DFT results

At the r²SCAN level, LaPuN3 in P-1, No. 2 shows an absolute value of the spin moment μS at the Pu site (SOC included) of 1.71 μ_B and a net spin moment with SOC of 1.87 μB per formula unit.
At the r2SCAN+rVV10 level, TlPb5Cl11 in C2/m, No. 12 shows a mean Bader atomic volume of thallium of 34.3 Å³, a mean Bader atomic volume of lead of 23.6 Å³ and a mean Bader atomic volume of chlorine of 30.5 Å³.
According to r²SCAN, Lu6Si4O17 in P2/c, No. 13 has a mean Bader atomic volume of lutetium of 12.2 Å³, a mean Bader atomic volume of silicon of 2.8 Å³ and a mean Bader atomic volume of oxygen of 15.2 Å³.
At the r2SCAN+rVV10 level, PaIBr in C2/m, No. 12 shows a Pa–Br nearest-neighbor distance of 2.95 Å and a Pa–I nearest-neighbor distance of 3.15 Å.
According to HSE06, Zn2P2S6 in C2/m, No. 12 has a theoretical smallest valence-to-conduction band separation at the same k-point of 3.57 eV and a theoretical band gap including spin-orbit coupling of 3.18 eV. Experimentally, Zn2P2S6 (C2/m) has an optical gap of 3.3 eV (taking the gap as direct, at room temperature, from a Tauc plot of absorption, on a single crystal).
At the PBE0 level, NdAlO3 in R-3c, No. 167 shows a ΔHf of -3.43 eV atom⁻¹. When NdAlO3 (R-3c) is measured, the formation enthalpy is -1794.1 kJ/mol (perovskite, 298 K).
At the r²SCAN level, a neutral Ga vacancy in Cr3GaN in P-4m2, No. 115 (Ga-rich chemical potentials) shows a formation energy without structural relaxation of 1.83 eV and a ΔM_tot of 0.0 μ_B.
At the r2SCAN with HSE06 band edges level, Te on Sb's site in Ca3SbBO3 in P63/mmc shows an emission linewidth at 300 K for hole capture by the 0 charge state of 0.39 eV.
At the r2SCAN+rVV10 level, amorphous In50Hf27Si17Ge6 oxide (remark: a learned potential made the glass) shows a Cahill-Pohl minimum thermal conductivity at 300 K of 0.91 W/m-K, a high-T Cahill-Watson-Pohl minimum thermal conductivity of 1.0 W/m-K, a longitudinal wave velocity of 4.88 km/s and a shear-wave velocity VS of 2.52 km/s.
According to r²SCAN, InSnTaO6 in P42nm, No. 102 has a ΔHf of -2.34 eV atom⁻¹.
At the r2SCAN+U level, LiCrSnCl6 in P-31c, No. 163 shows an electron eff. mass (ab plane) of 2.9 m0 and an electron effective mass me* along the c direction of 1.7 m0.
At the SevenNet-0 (machine-learned potential) level, Cs2NbVS4 in P-6m2, No. 187 shows an isotropic shear modulus μ (Hill approximation) of 22.45 GPa, a Young's modulus E in the Hill approximation of 59.36 GPa, an elastic constant C11 of 81.06 GPa, an elastic constant C12 of 41.65 GPa, an elastic constant C13 of 27.54 GPa and an elastic constant C33 of 156.8 GPa.